Task: estimate the DFT-r2SCAN result for Pd1 Ta4 (space group Fmmm).
Answer: elastic shear modulus 54.6 GPa, E-modulus 151 GPa, Poisson coefficient 0.38, mass per unit volume 15.9 g/cc, bulk modulus of elasticity 205 GPa and universal anisotropy index (5G_V/GR + KV/KR − 6) 1.4

Q: What does optPBE-vdW give for Hf1 Hg3 Zr2 (space group I4/mmm) (remark: doubtful: the average over energy may be far from the value at the Fermi level itself, and can even change the other way)?
A: The density of states within about 0.4 eV of the Fermi energy is 0.803 states/eV per atom.

Task: estimate the r2SCAN+rVV10 result for Br4 Cs2 Eu1 (space group I4/mmm).
Answer: energy above the convex hull 41 meV per atom, atomisation energy per atom 3.56 eV/atom and mass per unit volume 4.02 g/cc

Task: estimate the DFT-r2SCAN result for B2 Co5 Mg1 Sc2 (space group P4/mbm).
Answer: absolute value of eQV_zz/h at the magnesium nucleus 0.933 MHz, highest Mg NQR frequency 0.274 MHz, Vzz(B) 0.26 ×10²¹ V/m², asymmetry parameter of the electric field gradient at B 0.16, absolute value of eQV_zz/h at the boron nucleus 0.251 MHz and highest B NQR frequency 0.126 MHz

Q: What does PBEsol, with the gap widened to HSE06's give for zinc-blende CdTe (space group F4̄3m) (carriers: both)?
A: The high-frequency dielectric constant with the band gap corrected to the HSE06 value is 7.4 and the static dielectric constant with the band gap corrected to the HSE06 value is 10.8.

Q: What does DFT-r2SCAN give for Mg14 Ni1 Sn1 (space group Amm2)?
A: The Ni 3d projected DOS at the Fermi level (states/eV per Ni atom) is 0.48, the Sn 5s projected DOS at the Fermi level (states/eV per Sn atom) is 0.069 and the Sn 5p projected DOS at the Fermi level (states/eV per Sn atom) is 0.37.

Task: estimate the DFT-r2SCAN result for InTiTaO6 (space group P-31c).
Answer: electron effective mass 1.10 m0

Q: What does DFT-r2SCAN give for Fe1 Pt1 W2 (space group P4/mmm)?
A: The heat of formation is 0.02 eV/atom.

Task: estimate the DFT-r2SCAN result for La1 O6 Sb1 W1 (space group Pca2₁).
Answer: mean atomic volume 15.3 Å³/atom

Q: What does DFT-r2SCAN give for In1 Mg1 S4 Y1 (space group Imma)?
A: The mean Bader basin volume V_Bader of Y is 14.1 Å3, the mean Bader basin volume V_Bader of Mg is 5.8 Å3, the mean Bader basin volume V_Bader of In is 19.4 Å3 and the mean Bader basin volume V_Bader of S is 31.1 Å3.

Q: What does DFT-PBEsol give for HfTi3Mo2Pt2 (space group I4mm) (+2.4% biaxial strain in the (110) plane, other dimensions held)?
A: The lowest q = 0 optical phonon frequency ν_opt (minus sign if imaginary) is 60.35 cm⁻¹.

Task: estimate the DFT-r2SCAN result for Ru1 Se2 (space group P4₂/mnm).
Answer: mean atomic volume 20.3 Å³/atom
Measurements on Ru1 Se2 (Pa-3) find a volume of 17.41 Å³/atom (diffraction).

Q: What does DFT-r2SCAN give for Si substituting for As in MgPd7As2Te2 (space group I4/mmm) (1 in 4)?
A: The a is 3.946 Å, the lattice parameter c is 29.14 Å, the ⟨dNN⟩ (dopant site, 5-fold coordination) is 2.360 Å and the change in cell volume per atom is -0.588 %.

Task: estimate the r2SCAN with HSE06 band edges result for the Ca₃Mo/a-HfO₂ interface (remark: a learned potential made the glass; doubtful).
Answer: φBp 4.59 eV

Task: estimate the DFT-r2SCAN result for YGe2Si6O (space group R-3m).
Answer: Λ50 at room temperature (phonon BTE, r2SCAN) 60.1 nm, directionally averaged lattice thermal conductivity κl at room temperature for a monoisotopic composition (Peierls–Boltzmann equation, r2SCAN) 25.33 W/(m·K) and fractional four-phonon contribution to the inverse lifetime of heat-carrying phonons at room temperature from Boltzmann transport theory at the r2SCAN level 6.2 %

Task: estimate the DFT-r2SCAN result for Ga1 Ru2 Sn1 (space group Fm3̄m) (remark: metallic, and in good metals electrons carry most of the heat).
Answer: B/G ratio 2.41, compressional wave velocity 5.47 km/s, vt 2.83 km/s, average sound speed v_avg 3.17 km/s, characteristic Debye temperature Θ 382 K and κ_min 1.0 W/(m·K)

Q: What does vdW-DF3-opt1 give for Si1 Te2 (space group Ibam) ((001)-plane biaxial strain: -0.75%) (remark: without LO-TO splitting)?
A: The highest optical phonon frequency at Γ is 391 cm⁻¹.

Task: estimate the r2SCAN with the gap of HSE06, with independent particles result for P2Te2O9 (space group Cc).
Answer: thin-film extinction coefficient (k) at λ = 532 nm 0.00 and film RI at 532 nm 1.93

Q: What does DFT-r2SCAN give for Ag4 In4 Mg5 (space group I4/m)?
A: The spectral extent of optical hyperbolicity is 0.00 eV and the average interband ε₂ between 800 and 2500 nm is 64.

Task: estimate the r2SCAN+rVV10 result for C₆H₁₄Cl₂N₂O₂Zn (space group P1̄).
Answer: Vzz(Zn) -1.93 ×10²¹ V/m², asymmetry parameter of the electric field gradient at Zn 0.89, absolute value of eQV_zz/h at the zinc nucleus 5.69 MHz and highest Zn NQR frequency 1.53 MHz

Q: What does DFT-r2SCAN give for Sr2Mg6Zn3 (space group P-62m)?
A: The unscreened plasma energy of the conduction electrons is 4.77 eV, the lowest bare plasma energy over all polarisations is 4.08 eV, the lowest plasmon excitation energy is 9.93 eV, the localized surface plasmon resonance quality factor −ε1/ε2 at 633 nm is 2.4, the solar absorptance of an opaque sample is 21 % and the visible light transmittance of a 10 nm film is 45 %.

Q: What does r2SCAN + SOC give for H3 Li4 N3 Zn1 (space group Imm2)?
A: The r2SCAN Eg w/ SOC is 2.63 eV.

Task: estimate the DFT-r2SCAN result for In1 Pt1 Sc1 (space group P6̄2m).
Answer: indium 5p occupation number per atom 2.4 and DOS-weighted average of E − EF over occupied In 5p states -2.92 eV

Q: What does DFT-r2SCAN give for Ca1 Co1 Rh1 Si2 (space group I4̄m2)?
A: The unscreened plasma energy of the conduction electrons is 4.28 eV, the lowest bare plasma energy over all polarisations is 3.84 eV, the lowest plasmon excitation energy is 16.17 eV, the solar absorptance of an opaque sample is 46 %, the visible light transmittance of a 10 nm film is 33 % and the spectral extent of optical hyperbolicity is 0.00 eV.

Task: estimate the DFT-r2SCAN result for Ba1 F6 Pd1 Sr1 (space group Aea2).
Answer: elastic shear modulus 21.4 GPa, E-modulus 57.9 GPa, Poisson coefficient 0.35, mass per unit volume 4.88 g/cc, bulk modulus of elasticity 64.8 GPa and universal anisotropy index (5G_V/GR + KV/KR − 6) 0.23

Q: What does r2SCAN+rVV10 give for melt-quenched amorphous germanium-silicon-selenium (5 at.% Ge, 14 at.% Si and 81 at.% Se) (remark: a learned potential made the glass)?
A: The harmonic vibrational heat capacity per unit mass at 100 K is 0.225 kJ/(kg K), the harmonic vibrational heat capacity per unit mass at 150 K is 0.271 kJ/(kg K), the harmonic vibrational heat capacity per unit mass at 200 K is 0.297 kJ/(kg K), the harmonic vibrational heat capacity per unit mass at 250 K is 0.312 kJ/(kg K), the harmonic vibrational heat capacity per unit mass at room temperature is 0.322 kJ/(kg K) and the harmonic vibrational heat capacity per unit mass at 400 K is 0.333 kJ/(kg K).

Q: What does r2SCAN and r2SCAN+rVV10 give for CuBe2GaTe4 (space group I-42m)?
A: The ion-clamped dielectric constant is 8.66, the lattice contribution to the permittivity ε_latt is 1.58, the refraction index is 2.94, the optical anisotropy Δn is 0.005, the sub-gap reflectivity R is 0.243 and the electronic polarizability is 33.8 Å³ per formula unit.

Task: estimate the DFT-r2SCAN result for B4 O9 Sc2 (space group C2) (remark: without LO-TO splitting).
Answer: highest optical phonon frequency at Γ 1425 cm⁻¹

Q: What does DFT-r2SCAN give for Cu2 Pt3 (space group P3̄m1)?
A: The electronic DOS at the Fermi energy is 0.74 per eV per atom.

Q: What does DFT-HSE06 give for C1 Nb1 Ta1 (space group Cm)?
A: The density of states within about 0.4 eV of the Fermi energy is 0.311 states/eV per atom, the polycrystalline shear modulus in the Voigt-Reuss-Hill approximation is 144.1 GPa, the VRH Young's modulus is 368.5 GPa, the maximum zone-centre phonon frequency ω_max of the modelled cell is 689.9 cm⁻¹, the enthalpy of mixing ΔH_mix from the P3̄1m end members Nb₂C and Ta₂C is -3.453 meV per atom and the ν (Hill average) is 0.279.

Task: estimate the r2SCAN+rVV10 result for C2H5ClN6PbS (space group P21/c).
Answer: nitrogen 2p occupation number per atom 3.6, DOS-weighted average of E − E_VBM over occupied N 2p states -5.85 eV, hydrogen 1s occupation number per atom 0.5, DOS-weighted average of E − E_VBM over occupied H 1s states -7.93 eV, sulfur 3p occupation number per atom 4.3 and DOS-weighted average of E − E_VBM over occupied S 3p states -2.08 eV

Q: What does DFT-r2SCAN give for Ta5Nb4Sn2 (space group P-1)?
A: The tantalum 5d occupation number per atom is 4.0, the DOS-weighted average of E − EF over occupied Ta 5d states is -1.85 eV, the niobium 4d occupation number per atom is 4.3, the DOS-weighted average of E − EF over occupied Nb 4d states is -1.81 eV, the tin 5s occupation number per atom is 1.3 and the DOS-weighted average of E − EF over occupied Sn 5s states is -8.11 eV.